Computed values

[r²SCAN] Ta2Hf3VC3 (space group P3m1): DOS within ~0.2 eV of EF = 0.689 states/eV per atom
[rev-vdW-DF2] Ca2AgSn (space group P4/mmm): DOS within ~0.2 eV of EF = 0.438 states/eV per atom
[WC] Ni2Cu2InBi (space group P-6m2): DOS within ~0.2 eV of EF = 0.317 states/eV per atom
[rSCAN] TaTi2C2 (space group P6_3/mmc): DOS within ~0.2 eV of EF = 0.612 states/eV per atom
[PBEsol] BaSrRhGe (space group R3m), -2% biaxial strain in the (0001) plane: DOS within ~0.2 eV of EF = 1.073 states/eV per atom, E_strain = 7.906 meV atom⁻¹, ⟨σ∥⟩ (tension positive) = -1.865 GPa
[r²SCAN] Ti2SiWC4 (space group P3m1): DOS within ~0.2 eV of EF = 0.243 states/eV per atom, modulus of rigidity (Hill average) = 70.48 GPa, aggregate Young's modulus Y (VRH) = 189.3 GPa, C11 = 321.2 GPa, C12 = 137.0 GPa, C13 = 134.0 GPa
[BEEF-vdW] Bi4S2SeTe3 (space group Imm2): DOS within ~0.2 eV of EF = 0.412 states/eV per atom
[PBEsol] Heusler TiCo2Sn (space group Fm-3m): DOS within ~0.2 eV of EF = 0.427 states/eV per atom, average vF = 2.666 10⁵ m/s, spin polarisation of the electronic states near the Fermi level = 27.91 %, maximum atom-resolved spin moment = 1.011 Bohr magnetons [measured: ordered moment 1.03 μB (for Co, Moment per Co)]
[r²SCAN] Hf2Ir3Ni4 (space group C2/m), on the lattice of Hf2Co3Ni4: DOS within ~0.2 eV of EF = 0.701 states/eV per atom
[r²SCAN] TiCo2In (space group Fm-3m) (remark: doubtful): DOS within ~0.2 eV of EF = 0.502 states/eV per atom, average vF = 3.518 10⁵ m/s, spin polarisation of the electronic states near the Fermi level = 14.79 %, maximum atom-resolved spin moment = 1.012 Bohr magnetons
[r²SCAN] YIr2GaSi (space group P4/nmm), (100) face, 6.1 Å film: DOS within ~0.2 eV of EF = 0.461 states/eV per atom